{"formula": "triclinic CsH4LiN2O6S2", "sg": "No. 2", "xc": "r²SCAN shifted to the HSE06 gap", "refractive index n (λ → ∞)": 1.55, "high-frequency dielectric constant ε∞": 2.42, "refractive index n (λ = 589 nm)": 1.57, "optical birefringence (λ → ∞)": 0.020, "birefringence at 589 nm": 0.020, "V-number": 78}
{"formula": "orthorhombic BaBi2Rh2", "sg": "No. 70", "xc": "r²SCAN+rVV10", "DOS(EF) [per eV per atom]": 0.68}
{"formula": "Hf4FeCu3", "sg": "Pmmm", "case": "+1.6% biaxial strain in the (001) plane", "xc": "GGA-PBEsol", "near-Fermi-level density of states (DOS, window half-width ≈ 0.2 eV) [states/eV per atom]": 1.022, "strain energy Es [meV per atom]": 5.645, "avg. in-plane stress (+ = tension) [GPa]": 3.559}
{"formula": "SrYPd2P2", "sg": "P-3m1", "xc": "r²SCAN", "luminous transmittance of a 10 nm thick film [%]": 39, "width of the hyperbolic region [eV]": 0.96, "average interband ε₂ between 800 and 2500 nm": 9.5}
{"formula": "melt-quenched amorphous Ge17Sb29Te54", "xc": "r²SCAN+rVV10", "remark": "a learned potential made the glass", "mass density [g/cm^3]": 5.784, "elastic modulus [GPa]": 24.105, "CN_avg": 2.830, "bond length averaged over all bonds [Å]": 2.844, "E_form [eV atom⁻¹]": 0.026}
{"formula": "tetragonal AlCaPt (100)", "sg": "No. 129", "case": "8.4 Å film", "xc": "MS0", "workfunction [eV]": 3.46}
{"formula": "orthorhombic MoN4Zn3", "sg": "No. 31", "case": "at 300 K", "xc": "r²SCAN", "lattice thermal conductivity κL in the a direction [W m-1 K-1]": 30, "LTC along the b-axis [W m-1 K-1]": 29, "lattice thermal conductivity along [001] [W m-1 K-1]": 35}
{"formula": "orthorhombic Mo2O12Y5", "sg": "No. 31", "xc": "r²SCAN+U", "avg. Bader charge (Y) [e]": 2.25, "avg. Bader charge (Mo) [e]": 2.41, "avg. Bader charge (O) [e]": -1.34}
{"formula": "rhombohedral B2InO6Sc (01-12)", "sg": "No. 148", "case": "outermost layer half a plane of O, subsurface half a plane of B2O2, half a plane of O and ScIn, from the bulk band edges", "xc": "HSE", "surface electron affinity (EA) [eV]": 3.09}
{"formula": "monoclinic CoNiSi2", "sg": "No. 4", "xc": "r²SCAN", "volume [A^3/atom]": 10.8}
{"formula": "orthorhombic ordered Cd0.25Zn0.75Se", "sg": "No. 38", "case": "Se-on-Cd antisite", "xc": "HSE", "remark": "further charges may be stable", "trap level Et − Ev (2+/1+) [eV]": 0.21, "trap depth Ec − Et (2+/1+) [eV]": 1.82, "trap level Et − Ev (1+/0) [eV]": 0.48, "trap depth Ec − Et (1+/0) [eV]": 1.55, "trap level Et − Ev (0/2-) [eV]": 1.81, "trap depth Ec − Et (0/2-) [eV]": 0.22}
{"formula": "monoclinic In2Zn4Zr3", "sg": "No. 12", "xc": "r²SCAN", "nearest-neighbour Zn–Zn distance [Å]": 2.45, "shortest Zn–In distance [Å]": 2.62, "shortest Zr–Zn distance [Å]": 2.93}
{"formula": "monoclinic HgHo2O4", "sg": "No. 12", "case": "at 300 K", "xc": "r²SCAN", "intragrain lattice thermal conductivity along a for a grain size of 100 nm [W m-1 K-1]": 3.6, "phonon thermal conductivity in the b direction inside one 100 nm grain [W m-1 K-1]": 3.3, "c-axis lattice thermal conductivity of a single 100 nm grain [W m-1 K-1]": 3.3}
{"formula": "LiGdOSe", "sg": "P4/nmm", "xc": "r²SCAN", "⟨μ_spin(Gd)⟩ including induced moments [Bohr magnetons]": 7}
{"formula": "cubic CoCu6GeS8", "sg": "No. 216", "xc": "r²SCAN", "Cu-site Vzz [×10²¹ V/m²]": -0.83, "η of the EFG at Cu": 0.45, "Cu NQCC (absolute value) [MHz]": 4.40, "frequency of the uppermost Cu NQR line [MHz]": 2.27, "Co-site Vzz [×10²¹ V/m²]": 0.00, "Ge-site Vzz [×10²¹ V/m²]": 0.00}
{"formula": "tetragonal Ag2Ca3Ga", "sg": "No. 123", "xc": "DFT-LDA", "lowest q = 0 optical phonon frequency ν_opt (minus sign if imaginary) [cm-1]": 68.70}
{"formula": "tetragonal Au2BaSbSn", "sg": "No. 119", "xc": "r²SCAN+rVV10", "calculated VBM–CBM gap [eV]": 0.00}
{"formula": "Pd3Sn in contact with ZnSe(001)", "xc": "r²SCAN", "interface energy E_int [J/m2]": 0.74}
{"formula": "tetragonal F2Na2O8SiU2", "sg": "No. 141", "xc": "r²SCAN shifted to the HSE06 gap", "direct absorption onset at α = 1 μm⁻¹ [eV]": 4.30, "calculated E_onset − Eg [eV]": 0.07, "direct absorption onset at α = 10 μm⁻¹ [eV]": 4.40, "direct absorption coefficient at 589 nm [per μm]": 0.00, "η_max of an ideal 0.5 μm thick solar cell (direct transitions only) [%]": 0.0}
{"formula": "rhombohedral AsMg2Ni3", "sg": "No. 166", "xc": "r²SCAN", "bulk elastic modulus [GPa]": 132}
{"formula": "orthorhombic Bi3Pd2Sr3", "sg": "No. 63", "xc": "r²SCAN+rVV10", "interband contribution to ε2 at 3 eV": 11, "interband contribution to ε2 at 5 eV": 7.1}
{"formula": "tetragonal CoGeIrTi", "sg": "No. 119", "xc": "r²SCAN", "CIELAB lightness": 79, "a* value": 3, "b* (CIELAB color)": 0.00, "C* value in CIELAB color space": 3}
{"formula": "orthorhombic AsIrO8Tl2", "sg": "No. 65", "xc": "SCAN+rVV10", "volume [A^3/atom]": 12.2}
{"formula": "C13H19NO", "sg": "Cc", "xc": "r²SCAN+rVV10", "effective mass of holes at an angle of 12° to [10−1] [m_e]": 4.5, "m* of holes at 22° from the normal to (001) [m_e]": 12, "b-axis hole effective mass [m_e]": 32}
{"formula": "CoIrTe6", "sg": "R-3", "xc": "r²SCAN", "calculated Eg (with SOC) [eV]": 0.00}
{"formula": "triclinic (C4H8N10)Cl2·2H2O", "sg": "No. 2", "xc": "r²SCAN+rVV10 shifted to the HSE06 gap", "refractive index n (λ → ∞)": 1.76, "high-frequency dielectric constant ε∞": 3.09, "refractive index n (λ = 589 nm)": 1.82, "optical birefringence (λ → ∞)": 0.436, "birefringence at 589 nm": 0.537, "V-number": 14}
{"formula": "tetragonal Al5Ni2V", "sg": "No. 139", "xc": "r²SCAN", "reflectance at 450 nm [%]": 49, "reflectance at 550 nm [%]": 52, "reflectance at 633 nm [%]": 56, "reflectance at 650 nm [%]": 55}
{"formula": "CsB3O5", "sg": "P212121", "xc": "rev-vdW-DF2", "lattice parameter along the a axis [Å]": 6.202, "b lattice parameter [Å]": 8.524, "unit-cell parameter c [Å]": 9.179, "observed": "a = 6.213, b = 8.521, c = 9.17 Å (diffraction, on the paper's own axes)"}
{"formula": "tetragonal BiGaHf2Ni2", "sg": "No. 122", "xc": "PBEsol+DMFT", "maximum PM-phase persistent d-shell moment [Bohr magnetons]": 0.016, "maximum instantaneous local moment of a d shell [Bohr magnetons]": 1.004}
{"formula": "NiSb2", "sg": "Pnnm", "xc": "r²SCAN", "root mean square displacement (RMSD) of Ni along the crystallographic a axis at 298 K [Å]": 0.079, "rms displacement of Ni along the b axis at 298 K [Å]": 0.072, "rms displacement of Ni along c at 298 K [Å]": 0.078, "root mean square displacement (RMSD) of Sb along the crystallographic a axis at 298 K [Å]": 0.082, "rms displacement of Sb along the b axis at 298 K [Å]": 0.078, "rms displacement of Sb along c at 298 K [Å]": 0.082}
{"formula": "monoclinic Al14Mg3O24", "sg": "No. 8", "xc": "r²SCAN", "root mean square displacement (RMSD) of O along the crystallographic a axis at 298 K [Å]": 0.064, "rms displacement of O along the b axis at 298 K [Å]": 0.062, "rms displacement of O along c at 298 K [Å]": 0.064}
{"formula": "monoclinic Al12Mg16Pt", "sg": "No. 8", "xc": "r²SCAN", "DOS at the Fermi level (SOC included) [per eV per atom]": 0.34, "E_coh with spin-orbit coupling [eV atom⁻¹]": 2.70}